According to hybrid DFT (HSE06), Sr3Cr(BO3)3 in R-3 has a calculated VBM–CBM gap of 4.87 eV.
According to MVS, Ag₂SbGaSe₄ in Aem2 has a calculated VBM–CBM gap of 0.97 eV.
According to PBEsol+U+SOC, Mg2GdAg in I4/mmm (at 4.5 GPa) has a calculated VBM–CBM gap of 0.00 eV.
At the HSE06+D3 level, ε-indium(II) selenide in P6̄m2 (ε = +1.5% along [112̄0], all other strain components zero) shows a calculated VBM–CBM gap of 1.10 eV. As measured, unstrained InSe (P-6m2) has a band gap of 1.31 eV (4 K, near-band-edge photoluminescence peak).
At the DFT (PBEsol) level, AlPbO3 in P-31m shows a calculated VBM–CBM gap of 0.20 eV.
At the hybrid DFT (HSE06) level, MnGeO₄ in Pmmm shows a calculated VBM–CBM gap of 2.30 eV.
At the HSEsol level, the Ce-Pt-In compound CePtIn₃ in I4mm shows a calculated VBM–CBM gap of 0.00 eV.
At the hybrid DFT (HSE06) level, bismuth scandium oxide (BiScO₃) in C2/c shows a calculated VBM–CBM gap of 3.89 eV.
At the r2SCAN+rVV10 level, Ba6SbI5 in C2/m shows a calculated VBM–CBM gap of 0.00 eV.
According to DFT (r2SCAN), the Mg-Ga-Al compound MgGa₆Al in P4/mmm (at p = 5 GPa) has a calculated VBM–CBM gap of 0.00 eV.
At the hybrid DFT (HSE06) level, ZnTaO3 in P-1 shows a calculated VBM–CBM gap of 2.64 eV.
According to hybrid DFT (HSE06), CdHgZn2Te4 in P-4m2 has a calculated VBM–CBM gap of 1.27 eV.
According to HSEsol, IrBaGeO₆ in P312 (remark: not the ground state; doubtful) has a calculated VBM–CBM gap of 0.96 eV.
At the hybrid DFT (HSE06) level, cesium barium lead bromide (Cs₃BaPb₂Br₉) in P3̄m1 shows a calculated VBM–CBM gap of 3.66 eV.
At the hybrid DFT (HSE06) level, ZnSr₂TeS₅ in Cmc2₁ shows a calculated VBM–CBM gap of 1.05 eV.
At the DFT (PBEsol) level, InGaAsBi in P4̄m2 shows a calculated VBM–CBM gap of 0.00 eV.